First-principles data

When lithium neodymium titanium oxide (LiNdTiO4) in P4/nmm, no. 129 is calculated with DFT (r2SCAN) (remark: without LO-TO splitting), the highest optical phonon frequency at Γ is 854 cm-1.

When Sr2Fe2OSe2F2 in I4/mmm is calculated with DFT (r2SCAN) (remark: without LO-TO splitting), the highest optical phonon frequency at Γ is 416 cm-1.

We ran DFT-PBEsol on CaAsF in Cmcm, no. 63 (remark: without LO-TO splitting) and found that its highest optical phonon frequency at Γ is 333 cm-1.

When Sr3GeO5 in I4cm is calculated with DFT (r2SCAN) (remark: without LO-TO splitting), the highest optical phonon frequency at Γ is 790 cm-1.

When HfTiAsB in P63mc, no. 186 is calculated with DFT-PBEsol (remark: without LO-TO splitting), the highest optical phonon frequency at Γ is 569 cm-1.

When copper(I) selenide in Pn-3m, no. 224 is calculated with hybrid DFT (HSE06) (remark: without LO-TO splitting), the highest optical phonon frequency at Γ is 318 cm-1.

When ordered Hg0.75Zn0.25Se0.25Te0.75 in Cm, no. 8 is calculated with DFT (r2SCAN) (remark: without LO-TO splitting), the highest optical phonon frequency at Γ is 185 cm-1.

We ran MACE-MPA-0 (machine-learned potential) on V5Cu intermetallic in Cmmm, no. 65 (remark: without LO-TO splitting) and found that its highest optical phonon frequency at Γ is 203 cm-1.

When cesium tin(IV) iodide in Fm-3m, no. 225 is calculated with HSEsol (remark: without LO-TO splitting), the highest optical phonon frequency at Γ is 169 cm-1.

When HfNb2TaN4 in P3m1 is calculated with DFT-PBEsol (remark: without LO-TO splitting), the highest optical phonon frequency at Γ is 662 cm-1.

When ordered Ba0.25Sr0.75O in Pm-3m, no. 221 (biaxially strained by +1% in the (001) plane) is calculated with HISS (remark: without LO-TO splitting), the highest optical phonon frequency at Γ is 325 cm-1.

When cadmium metasilicate in R-3, no. 148 is calculated with DFT-PBEsol (remark: without LO-TO splitting), the highest optical phonon frequency at Γ is 760 cm-1.

When ordered TiMnNiGa0.5Al0.5 in P-4m2, no. 115 is calculated with PET-OMat-S (machine-learned potential) (remark: without LO-TO splitting), the highest optical phonon frequency at Γ is 358 cm-1.

We ran DFT-PBEsol on ordered Mg0.6Zn0.4O in R-3m, no. 166 (biaxially strained by -0.8% in the (0001) plane) (remark: without LO-TO splitting) and found that its highest optical phonon frequency at Γ is 656 cm-1.

When In3Au2P5 in P4/mmm is calculated with PET-OMat-S (machine-learned potential) (remark: without LO-TO splitting), the highest optical phonon frequency at Γ is 449 cm-1.

When H4NF in P63mc (at 6 GPa) is calculated with DFT-PBEsol (remark: without LO-TO splitting), the highest optical phonon frequency at Γ is 3150 cm-1. In experiments on H4NF (P63mc) at ambient pressure, the highest zone-centre phonon is 2876 cm⁻¹ (powder, Raman spectroscopy).